Ca2Au4AlSi3 [P-4m2] by DFT-r2SCAN -> DOS at the Fermi level (SOC included) 0.33 per eV per atom
ScHf₂Fe₉ [R3̄m, #166] by DFT-r2SCAN -> Sc atomic magnetic moment μ(Sc) -0.52 μB, Hf atomic magnetic moment μ(Hf) -0.60 μB
Si2H4O2SSe [Pc], on the lattice of Ge2H4O2SSe by DSH -> calculated minimum vertical band gap 5.747 eV
Sc₂SiAl [Pmma, #51] by BEEF-vdW -> atomic volume 18.3 Å³/atom
ZnTiAs₂O₆ [Cm, #8] by DFT-HSE06 -> calculated bandgap 4.15 eV
BaUTiO6 [P21/c] by DFT-r2SCAN -> atomic volume 15.5 Å³/atom; vs observed: volume = 15.32 Å³/atom (diffraction)
CoNi₂Se₄ [C2/m, #12], (001) face, 5.3 Å thick by BEEF-vdW -> electronic DOS in a window of about ±0.2 eV centered on the Fermi energy 0.801 states/eV per atom
Sc₁₃Ag₂ [P1̄, #2] by DFT-r2SCAN -> Drude plasma energy ħΩ_p 1.28 eV, rms Fermi velocity ⟨v_F²⟩^(1/2) 1.18 ×10⁵ m/s, product of resistivity and mean free path 38.3 ×10⁻¹⁶ Ω m², minimum plasma frequency 1.24 eV, maximum plasma frequency 1.33 eV, product of resistivity and electron mean free path along the most favourable axis 35.2 ×10⁻¹⁶ Ω m²
ScCrV₂O₆ [P1, #1] by r2SCAN+U (remark: without LO-TO splitting) -> highest optical phonon frequency at Γ 661 cm⁻¹
SrLa₄Te₅ [C2/m, #12] by r2SCAN+rVV10 -> reflectance at a wavelength of 450 nm 16 %, reflectance at a wavelength of 550 nm 14 %, reflectance at a wavelength of 633 nm 22 %, reflectance at a wavelength of 650 nm 23 %
CuAl₃P₂Se₂ [P4̄m2, #115], (001) face by HSE06, as a correction to r2SCAN+rVV10 -> surface HSE06-calculated ionization energy (IE) 5.41 eV, surface EA (HSE06) 3.52 eV
La₂Cu₃Ga [Pmm2, #25] by DFT-r2SCAN -> calculated bandgap 0.00 eV